At the LDA level, a sheet of gamma-GaSe in R3m (2 layers) shows a cleavage energy E$_{cl}$ of 0.2 J m-2.

According to r2SCAN, orthorhombic ScRhB$_2$ in Pnma, No. 62 has a net magnetization of 0.0 Bohr magnetons per atom.

At the TASK level, cubic antiperovskite Ca$_3$NSb (-1.6% uniaxial strain parallel to [001]) shows a hole effective mass (harmonic mean over directions) of 0.292 m_0.

According to HSE06, of the electrons alone, at long wavelengths, TlAsF4 in P21/m has a double refraction of 0.080 and an optical index n of 1.514.

According to HSE06, TlCuO2 in Cmcm has a calculated smallest direct gap of 1.73 eV.

At the PBEsol level, zinc-blende BeSe in F-43m (at 5 GPa) shows a Voigt-Reuss-Hill Poisson ratio ν$_{VRH}$ of 0.257, a polycrystalline P-wave velocity of 6.191 km/s, a transverse wave speed c$_T$ in a polycrystalline solid of 3.541 km/s and an elastic Debye temperature θ$_D$ of 465.4 K.

According to r2SCAN+D4, beta-MoTe$_2$ has an average volume per atom of 26 Å³/atom. In experiments on MoTe2 (P63/mmc), the volume is 24.96 Å³/atom (diffraction).

According to WC, orthorhombic ordered Zr$_{0.5}$Ti$_{0.5}$O$_2$ in Pmc2$_1$, No. 26 has a calculated minimum vertical band gap of 2.947 eV. When Zr0.5Ti0.5O2 (alloy, Pbcn) is measured, the band gap is 3.65 eV (diffuse reflectance at room temperature).

At the PET-OMAD-S (machine-learned potential) level, rock-salt NbC in Fm$\bar{3}$m, No. 225 (-1.2% uniaxial strain parallel to [110]) shows a softest optical mode frequency at q = 0 (negative if unstable) of 516.5 1/cm.

According to r2SCAN, hexagonal Na$_2$MgHg$_3$Tl$_3$ in P6$_3$/mcm, No. 193 has a net magnetization of 0.0 Bohr magnetons per atom.

According to r2SCAN, tetragonal Zr$_2$Si in I4/mcm, No. 140 has a net magnetization of 0.0 Bohr magnetons per atom.

According to r2SCAN+U, orthorhombic MnV$_4$O$_5$ in Immm, No. 71 has an E$_{form}$ of -2.1 eV atom⁻¹.

At the PBEsol level, cubic LiPt$_2$ in Fd$\bar{3}$m, No. 227 shows an average volume per atom of 17 Å³/atom. In the lab, LiPt2 (Fd-3m) shows a volume of 18.29 Å³/atom (diffraction).

At the PBE level, orthorhombic CsSr$_4$Ge$_5$ in Cmcm, No. 63 shows an average volume per atom of 32 Å³/atom.

According to r2SCAN, orthorhombic IrO(OH) in Pmn2$_1$, No. 31 has a calculated density of 11.07 g/cm³, an energy above the convex hull of competing phases of 114 meV atom⁻¹ and a cohesive energy of 4.60 eV atom⁻¹.

According to HSE06, TlVHBr2 in Cmcm has a calculated smallest direct gap of 2.84 eV and a calculated density of 5.39 g/cm³.